{"compound": "hexagonal LaCl3", "space_group": "P63/m", "method": "r²SCAN and r²SCAN+rVV10", "total (electronic + ionic) dielectric constant": 9, "measured": "static permittivity = 9.56 (hexagonal, single crystal, along c, 82 K, IR reststrahlen reflection fit)"}
{"compound": "GdMoO4Br", "space_group": "P-1", "method": "r²SCAN and HSE06", "total (electronic + ionic) dielectric constant": 10}
{"compound": "Sc3In3Al2N8", "space_group": "P2/m", "method": "DFT (PBEsol)", "total (electronic + ionic) dielectric constant": 49}
{"compound": "Sr2ZnBiSb", "space_group": "Cmc2_1", "method": "r²SCAN and r²SCAN+rVV10", "total (electronic + ionic) dielectric constant": 18}
{"compound": "W3Se4S2", "space_group": "P-6m2", "method": "r²SCAN and r²SCAN+rVV10", "total (electronic + ionic) dielectric constant": 11}
{"compound": "matlockite-type BaIF", "method": "r²SCAN and r²SCAN+rVV10", "total (electronic + ionic) dielectric constant": 9, "measured": "static permittivity = 8.8"}
{"compound": "RbTe2O6", "space_group": "R-3m", "method": "DFT (r2SCAN)", "total (electronic + ionic) dielectric constant": 25}
{"compound": "Ba4Ta2WO12", "space_group": "R3m", "method": "DFT (r2SCAN)", "total (electronic + ionic) dielectric constant": 54}
{"compound": "RbKAuP", "space_group": "P21/m", "method": "DFT (PBEsol)", "remark": "doubtful", "total (electronic + ionic) dielectric constant": 13}
{"compound": "Al5PAs4", "space_group": "R3m", "method": "DFT (PBEsol)", "total (electronic + ionic) dielectric constant": 11}
{"compound": "Cs6H2ClF3", "space_group": "Cm", "method": "DFT (PBEsol)", "total (electronic + ionic) dielectric constant": 12}
{"compound": "Mg5Se2Te3", "space_group": "R3m", "method": "DFT (PBEsol)", "total (electronic + ionic) dielectric constant": 8}
{"compound": "sulvanite Cu3NbSe4", "space_group": "P-43m", "method": "HSEsol", "total (electronic + ionic) dielectric constant": 6}
{"compound": "B1 CsBr", "method": "r²SCAN and r²SCAN+rVV10", "total (electronic + ionic) dielectric constant": 5, "measured": "CsBr (CsCl type, Pm-3m): static permittivity = 6.5 (at 970 kHz)"}
{"compound": "rutile TiO2", "space_group": "P4_2/mnm", "method": "DFT (PBEsol)", "remark": "doubtful: two programs disagree under PBEsol", "total (electronic + ionic) dielectric constant": 672, "measured": "static permittivity = 114 (rutile)"}
{"compound": "LiNbO2", "space_group": "P63/mmc", "system": "-2% biaxial strain in the (10-10) plane", "method": "DFT (PBEsol)", "total (electronic + ionic) dielectric constant": 14}
{"compound": "Mg4Te3S", "space_group": "Pmm2", "method": "r²SCAN and r²SCAN+rVV10", "total (electronic + ionic) dielectric constant": 7}
{"compound": "SrAl2S4", "space_group": "Cccm", "method": "DFT (r2SCAN)", "total (electronic + ionic) dielectric constant": 8}
{"compound": "AuSO4", "space_group": "Pbca", "method": "r²SCAN and r²SCAN+rVV10", "total (electronic + ionic) dielectric constant": 6}
{"compound": "Al2AsSb", "space_group": "Pmn2_1", "method": "DFT (PBEsol)", "remark": "doubtful", "total (electronic + ionic) dielectric constant": 13}
{"compound": "Cs2W3O9(TeO3)", "space_group": "P6_3", "method": "revPBE", "total (electronic + ionic) dielectric constant": 22}
{"compound": "strontianite (SrCO3)", "space_group": "Pnma", "method": "DFT (r2SCAN)", "total (electronic + ionic) dielectric constant": 7, "measured": "static permittivity = 8.85 (powder, 298 K, dielectric measurement at 200 kHz)"}
{"compound": "Pr3Sb5O12", "space_group": "I-43m", "method": "DFT (r2SCAN)", "total (electronic + ionic) dielectric constant": 20}
{"compound": "Ca3In2O6", "space_group": "Pmc2_1", "method": "DFT (r2SCAN)", "total (electronic + ionic) dielectric constant": 15}
{"compound": "tetracalcium phosphate (Ca4O(PO4)2)", "method": "DFT (r2SCAN)", "total (electronic + ionic) dielectric constant": 10}
{"compound": "RbClF2", "space_group": "R-3m", "system": "on the lattice of KClF2", "method": "DFT (r2SCAN)", "total (electronic + ionic) dielectric constant": 5}
{"compound": "Ag3Bi3SnS8", "space_group": "R-3m", "method": "DFT (r2SCAN)", "total (electronic + ionic) dielectric constant": 59}
{"compound": "AgSbSe2F6", "space_group": "C2/c", "method": "DFT (r2SCAN)", "total (electronic + ionic) dielectric constant": 7}
{"compound": "RbK2YI6", "space_group": "R-3", "method": "DFT (PBEsol)", "total (electronic + ionic) dielectric constant": 6}
{"compound": "Ca2InMoO6", "space_group": "P2_1/c", "method": "r²SCAN+U and HSE06", "total (electronic + ionic) dielectric constant": 23}
{"compound": "BaSbAsO6", "space_group": "P312", "method": "DFT (PBEsol)", "total (electronic + ionic) dielectric constant": 10}
{"compound": "MgHf2O5", "space_group": "Cmcm", "method": "DFT (r2SCAN)", "total (electronic + ionic) dielectric constant": 12}